the Hubbard-I limit (on PBEsol, with multiplets scaled to measurement) predicts that EuHfO2(PO4) (Fmm2) has a charge-transfer energy from the filled bands to the 4f shell of 3.1 eV and a valence of the lanthanide in the Hubbard-I limit of 3.

r²SCAN+D4 gives GaAsCl₈ (P-4, no. 81) a magnetic moment of 0.00 μB per atom.

r2SCAN meta-GGA predicts that CaCd(CO₃)₂ (R32, no. 155) has a magnetic moment of 0.00 μB per atom.

a learned potential, harmonic, on a structure that the potential relaxed and DFT didn't gives LaPrAl2 (Fm-3m) a lowest optical phonon at Γ (negative if imaginary) by a learned potential of 131 cm⁻¹, a highest phonon at Γ without the LO shift by a learned potential of 236 cm⁻¹, a lowest phonon among the waves that double the cell (negative if imaginary) by a learned potential of 27 cm⁻¹, a most imaginary phonon (negative, or 0 if there is none) by a learned potential of 0 cm⁻¹, a top of the phonon spectrum by a learned potential of 249 cm⁻¹ and a mean phonon frequency by a learned potential of 150 cm⁻¹.

r2SCAN meta-GGA predicts that HfReP (P-62m, no. 189) has a density of 14.40 g/cm³, an energy above competing phases of 49 meV/atom, a cohesive energy of 6.67 eV/atom and a states at Fermi level of 0.49 per eV per atom.

r2SCAN meta-GGA predicts that B2 YZn (+1.5% axial strain in the [001] direction) has a resistivity times mean free path, ρλ (in the basal plane) of 11.69 10⁻¹⁶ Ω m², a resistivity times mean free path, ρλ (along c) of 11.50 10⁻¹⁶ Ω m², an energy relative to the unstrained cell of 0.916 meV/atom and a uniaxial stress, positive in tension of 0.888 GPa.

DFT (PBE) gives CsCrBr₃ (cesium chromium tribromide) (C2/c, no. 15) a density of 4.07 g/cm³ and a cohesive energy of 2.95 eV/atom.

r2SCAN meta-GGA gives ThGeO₄ (thorium germanate) (Cmcm, no. 63) a density of 6.97 g/cm³, an energy above competing phases of 134 meV/atom and a cohesive energy of 6.41 eV/atom. Experimentally, ThGeO4 (scheelite (α), I41/a) has a density of 7.98 g/cm³ (directly measured density).

rev-vdW-DF2 gives Td-tungsten telluride (-1.2% (001) biaxial strain) a density of states within about 0.4 eV of the Fermi level of 0.262 states/eV per atom, an energy relative to the unstrained cell of 3.790 meV/atom and a mean in-plane stress, positive in tension of -2.037 GPa.

r²SCAN+U gives Sr₂CrWO₆ (I4/m, no. 87) a density of 6.93 g/cm³.

r2SCAN meta-GGA gives RaSrHf₂O₆ (P4₂/mcm, no. 132) a formation energy of -3.59 eV per atom.

DFT (PBEsol) gives zinc-blende ZnS (F-43m, no. 216) (-1.2% (001) biaxial strain) a theoretical band gap of 2.10 eV. When unstrained ZnS (sphalerite, F-43m) is measured, the band gap is 3.67 eV.

r2SCAN meta-GGA predicts that Rb₃LaF₆ (P2₁/c, no. 14) has a centre of the filled Rb p states of -6.91 eV and a height of the F p band's lower edge above the Rb p band's upper edge of 5.31 eV.

DFT (PBEsol) predicts that RuO2 (P42/mnm) has a density of states within about 0.2 eV of the Fermi level of 0.559 states/eV per atom, a Drude plasma energy (mean over directions) of 3.650 eV, a Drude plasma energy (in the basal plane) of 3.649 eV, a Drude plasma energy (along c) of 3.652 eV, a resistivity times mean free path, ρλ (mean over directions) of 11.65 10⁻¹⁶ Ω m² and a resistivity times mean free path, ρλ (in the basal plane) of 11.91 10⁻¹⁶ Ω m². As measured, it has a plasma energy of 5.22 eV (Drude term of Drude-Lorentz fit, bulk) and a plasma energy of 3.16 eV (in the basal plane, for light polarised along a, at 10 K and at room temperature, from optical reflectivity, on a single crystal).

PBE0@PBE gives MgCdZrGeO6 (R3) a theoretical smallest direct gap of 5.524 eV.

DFT (PBE) predicts that HoV₂B₆ (P6/mmm, no. 191) has a volume of 9.0 Å³ per atom.

r2SCAN meta-GGA predicts that SrTa₂V₂O₁₁ (Cm, no. 8) has a formation energy of -2.97 eV per atom.

DFT (PBEsol) predicts that MgZnTe₂ (P-4m2, no. 115) (+0.5% (001) biaxial strain) has an electron effective mass of 0.13 electron masses.

r²SCAN+rVV10 gives CsNaF₂ (Fm-3m, no. 225) a volume of 18.3 Å³ per atom.

r²SCAN+rVV10 predicts that Rb2AuBi (Cmcm) has a lowest optical vibration at Γ of 28 cm⁻¹ and a highest vibration at Γ, with the longitudinal shift of 155 cm⁻¹.

DFT (PBEsol) predicts that CdZn₂S₂Se (I-4m2, no. 119) has a lowest optical phonon at the zone centre (negative if imaginary) of 57.61 cm⁻¹, a mean lattice thermal conductivity at 300 K of 12.28 W/(m K), a lattice thermal conductivity across the c axis at 300 K of 13.31 W/(m K) and a mean lattice thermal conductivity at 300 K with a single isotope of each element of 12.81 W/(m K).

rev-vdW-DF2 predicts that WTeS (R3m, no. 160) has a formation energy of -0.39 eV per atom.

r2SCAN meta-GGA gives W₃P₂S₂ (R3m, no. 160) a density of 9.69 g/cm³, a cohesive energy of 5.82 eV/atom and a states at Fermi level of 0.304 per eV per atom.

r2SCAN meta-GGA predicts that Ba₂MnO₃ (C2/c, no. 15) has a density of 5.99 g/cm³, an energy above competing phases of -11 meV/atom and a cohesive energy of 5.19 eV/atom.